{"compound": "tetragonal MnMgTe2", "space_group": "P-4m2, no. 115", "method": "HSE", "theoretical minimum direct band gap [eV]": 3.26, "theoretical density [g cm⁻³]": 4.20, "energy relative to competing phases [meV atom⁻¹]": 0}
{"compound": "CsScGeBr6", "space_group": "P312", "method": "HSE", "theoretical minimum direct band gap [eV]": 3.87, "theoretical band gap in the presence of spin-orbit coupling [eV]": 3.79}
{"compound": "KCe(SO4)2", "space_group": "P-1", "method": "HSE", "theoretical minimum direct band gap [eV]": 4.82}
{"compound": "monoclinic GdKGe2O6", "space_group": "C2/c, no. 15", "method": "HSE", "theoretical minimum direct band gap [eV]": 5.39}
{"compound": "BaHgSnS4", "space_group": "Pnn2", "method": "HSE", "theoretical minimum direct band gap [eV]": 2.98, "theoretical band gap in the presence of spin-orbit coupling [eV]": 2.96, "theoretical lowest direct bandgap including spin-orbit interaction [eV]": 2.96, "measured": "BaHgSnS4 (Ama2): band gap 2.77 eV (powder)"}
{"compound": "monoclinic GaScO3", "space_group": "C2/c, no. 15", "method": "GW (G0W0 from r²SCAN)", "theoretical minimum direct band gap [eV]": 6.06, "Z_VBM": 0.77, "quasiparticle renormalization factor Z at the CBM": 0.83, "theoretical band gap in the presence of spin-orbit coupling [eV]": 5.92, "theoretical lowest direct bandgap including spin-orbit interaction [eV]": 6.06}
{"compound": "Sr2PaH8", "space_group": "Immm", "method": "HSE", "theoretical minimum direct band gap [eV]": 1.33}
{"compound": "monoclinic TiSbCO5", "space_group": "C2/m, no. 12", "method": "r²SCAN+U+rVV10", "theoretical minimum direct band gap [eV]": 2.54}
{"compound": "orthorhombic GaInSeS2", "space_group": "Cmc2_1, no. 36", "method": "GW (G0W0 from r²SCAN)", "theoretical minimum direct band gap [eV]": 2.81, "Z_VBM": 0.77, "quasiparticle renormalization factor Z at the CBM": 0.80, "theoretical band gap in the presence of spin-orbit coupling [eV]": 2.64, "theoretical lowest direct bandgap including spin-orbit interaction [eV]": 2.76}
{"compound": "monoclinic BiY3S6", "space_group": "P2_1/m, no. 11", "method": "HSE", "theoretical minimum direct band gap [eV]": 2.65, "theoretical band gap in the presence of spin-orbit coupling [eV]": 2.03}
{"compound": "Mg10Si3O14(OH)4", "space_group": "Pnnm", "method": "r²SCAN", "theoretical minimum direct band gap [eV]": 6.09}
{"compound": "monoclinic ScNiSr3O6", "space_group": "C2/c, no. 15", "method": "HSE", "theoretical minimum direct band gap [eV]": 2.37}
{"compound": "alpha-Cs3Sb2Cl9", "space_group": "P321, no. 150", "system": "geometry from r2SCAN plus rVV10 nonlocal correlation", "method": "r²SCAN0", "theoretical minimum direct band gap [eV]": 3.81, "measured": "Cs3Sb2Cl9 (orthorhombic beta phase, Pnma): optical gap 2.98 eV (UV-vis diffuse reflectance)"}
{"compound": "monoclinic C12H12Cu2N8", "space_group": "P2_1/c, no. 14", "method": "HSE", "theoretical minimum direct band gap [eV]": 2.97, "theoretical band gap in the presence of spin-orbit coupling [eV]": 2.93}
{"compound": "monoclinic PuSc2Li3Te6", "space_group": "C2/m, no. 12", "method": "HSE", "theoretical minimum direct band gap [eV]": 1.35}
{"compound": "triclinic C3BiH9", "space_group": "P-1, no. 2", "method": "HSE", "theoretical minimum direct band gap [eV]": 4.58, "theoretical band gap in the presence of spin-orbit coupling [eV]": 4.40, "theoretical lowest direct bandgap including spin-orbit interaction [eV]": 4.45}